Within r2SCAN+rVV10, C₅H₄AgN₂O₆Re [P2₁/c, no. 14] is found to have a K/G of 3.61, a longitudinal speed of sound of 2.89 km s⁻¹, a S-wave velocity VS of 1.30 km s⁻¹, an average speed of sound of 1.46 km s⁻¹, a TD of 189 K and a κ_min of 0.58 W/(m K).

Measurements on FeB2 (P6/mmm) find a volume of 8.12 Å³/atom (diffraction). Within r²SCAN, FeB2 [P6/mmm] is found to have a volume of 7.5 Å³/atom.

Within r2SCAN + SOC, negative charge carriers (e⁻) in AgScP₂Se₆ [P3̄1c, no. 163] is found to have an absolute Seebeck coefficient S(T = 600 K) at doping level N = 1e+18 cm⁻³ of -756 μV K⁻¹, an absolute Seebeck coefficient S(T = 600 K) at doping level N = 1e+19 cm⁻³ of -558 μV K⁻¹, an absolute Seebeck coefficient S(T = 600 K) at doping level N = 1e+20 cm⁻³ of -358 μV K⁻¹ and an absolute Seebeck coefficient S(T = 600 K) at doping level N = 1e+21 cm⁻³ of -155 μV K⁻¹.

Gd₂GeI₂ [P3̄m1, no. 164] was studied in r2SCAN+rVV10, where its net magnetization equals 0.00 Bohr magnetons per atom.

Measurements on GaSb (F-43m) find a surface ionisation energy of 4.76 eV. Within HSE06, a (101̄0)-oriented 2H-gallium antimonide surface (terminated by GaSb over GaSb, from the bulk band edges) is found to have a surface IP of 4.67 eV.

Co3O5F [P2/m] was studied in r2SCAN+U, where its net magnetization equals 0.22 Bohr magnetons per atom.

the calcium niobium sulfide CaNb₃S₆ [P6₃22, no. 182] was studied in r²SCAN, where its visible transmittance T_vis at a film thickness of 10 nm equals 44 %, its spectral width of the hyperbolic regime equals 0.30 eV and its mean interband ε″ (800–2500 nm) equals 0.03.

the Sr-Mg-Ga compound Sr₅Mg₄Ga₄ [I4/m, no. 87] was studied in r²SCAN, where its electron population outside the atomic regions per formula unit equals 0.19.